cubic CdF2, -1% uniaxial strain along [001] | DFT (PBEsol) | lowest optical phonon at the zone centre (negative if imaginary) 219.2 cm⁻¹ | mean lattice thermal conductivity at 300 K 3.941 W/(m K) | lattice thermal conductivity across the c axis at 300 K 3.928 W/(m K) | lattice thermal conductivity along the c axis at 300 K 3.967 W/(m K) | mean lattice thermal conductivity at 300 K with a single isotope of each element 3.951 W/(m K) [observed: unstrained CdF2 (Fm-3m): thermal conductivity = 4.4 W/(m K) (300 K, steady-state longitudinal heat flow), thermal conductivity = 4.3 W/(m K) (300 K)]
zinc-blende GaAs (space group F-43m) | DFT (PBE) | calculated smallest direct gap 0.149 eV [observed: band gap = 1.42 eV (cubic, direct)]
RuCuAl (space group F-43m) | PET-OMAD-S (machine-learned potential) | bulk modulus 161 GPa
UNiSi3 (space group Cmmm) | r2SCAN meta-GGA | volume 16.4 Å³/atom
NaLuSn (space group Pnma) | r2SCAN meta-GGA | formation energy -0.40 eV/atom
Ti2SnO5 (space group P2_1/c) | r2SCAN meta-GGA | formation energy -2.82 eV/atom
NbSiC2 (space group R3m) | DFT (PBEsol) | volume 12.1 Å³/atom
Sc2Al (space group P6_3/mmc) | r2SCAN meta-GGA | volume 21.3 Å³/atom
anatase-type TaON | HSE06 hybrid DFT | calculated least direct gap 3.07 eV [observed: TaON (C2/m): smallest direct gap = 2.59 eV (powder, optical)]
Rb2HgS2 (space group Ibam) | r2SCAN meta-GGA | density 4.46 g/cm³ | cohesive energy 2.53 eV/atom
Sc2TlC (space group P-3m1) | r2SCAN meta-GGA | volume 18.6 Å³/atom
Al3Ni2 (space group R-3m) | DFT-LDA | density of states within about 0.2 eV of the Fermi level 0.622 states/eV per atom
half-Heusler TiNiGe (space group F-43m) | r2SCAN meta-GGA | volume 14.8 Å³/atom
Li2SnO3 (space group C2/c) | r2SCAN, averaged at 300 K | mean hole mass 1.96 mₑ
sanmartinite (ZnWO4) | r2SCAN meta-GGA | shear modulus 55 GPa | Young's modulus 149 GPa
ZrAl4C4 (space group P-3m1) | r2SCAN+rVV10 | spin polarisation of the current, negative for the minority spin 0.0 % | root-mean-square Fermi velocity 1.86 10⁵ m/s | lowest plasma frequency of any direction 0.42 eV | resistivity times mean free path 180.6 10⁻¹⁶ Ω m² | resistivity times mean free path, along the best axis 141.2 10⁻¹⁶ Ω m² | resistivity times mean free path, along the worst axis 408.7 10⁻¹⁶ Ω m²
LuBiO4 (space group C2/c) | DFT (PBE) | density 9.41 g/cm³ | energy above competing phases 23 meV/atom | cohesive energy 5.15 eV/atom
Sr3Ag13In2 (space group Cmmm) | r2SCAN meta-GGA | density 7.81 g/cm³ | energy above competing phases 27 meV/atom | cohesive energy 2.84 eV/atom | states at Fermi level 0.37 per eV per atom
TiWAlC (space group P6_3mc) | PET-OMat-S (machine-learned potential) | volume 13.5 Å³/atom
ordered ZnS0.5Se0.5 (space group P-4m2) | GW (G₀W₀@PBE) | calculated band gap 2.67 eV
Li5Ba2Sb3 (space group R3m) | HSEsol | magnetic moment 0.00 μB/atom
YScCo4Si4 (space group P4/mmm) | r2SCAN meta-GGA | density 5.75 g/cm³ | energy above competing phases 4 meV/atom | cohesive energy 5.31 eV/atom | states at Fermi level 0.39 per eV per atom
Na2CaTeBr2 (space group I4/mmm) | r2SCAN+rVV10 | magnetic moment 0.00 μB/atom
AlP3O9 (space group P-3c1) | DD-r2SCANH | excess of the least direct gap over the band gap by DD-r2SCANH 0.02 eV
LiLa2CuO4 (space group P4/mmm) | r2SCAN meta-GGA | magnetic moment 0.00 μB/atom
rock-salt CaS, +2.4% biaxial strain in the (001) plane, other dimensions held | HSE06@PBE | calculated smallest direct gap 4.447 eV [observed: unstrained CaS (NaCl structure, Fm-3m): smallest direct gap = 5.34 eV (2 K, at X)]
cubic AlAs, -0.8% biaxial strain in the (111) plane | DFT (PBEsol) | lattice constant a 5.663 Å | density 3.727 g/cm³ | mean distance to the nearest neighbour 2.450 Å | shortest distance from As to its first shell of neighbours 2.450 Å | longest distance from As to its first shell of neighbours 2.460 Å | strain normal to the (111) plane 0.442 % [observed: unstrained AlAs (F-43m): a = 5.662 Å; unstrained AlAs (zincblende, F-43m): density = 3.76 g/cm³ (calculated from lattice parameter)]
NaCa2 (space group I4/mmm) | PBEsol with the coupling to phonons | Sommerfeld coefficient γ 5.87 mJ/(mol K²)
K2HgSe2 (space group Pbam) | r2SCAN+rVV10 | volume 31.8 Å³/atom
Ni6InTe2 (space group I4mm) | r2SCAN+rVV10 | density 8.93 g/cm³ | cohesive energy 4.25 eV/atom | states at Fermi level 0.53 per eV per atom
(N2S3)(AsF6)2 (space group P1) | r2SCAN+D4 | calculated least direct gap 2.74 eV
Pb2HgWO6 (space group R3) | r2SCAN meta-GGA | calculated band gap 2.25 eV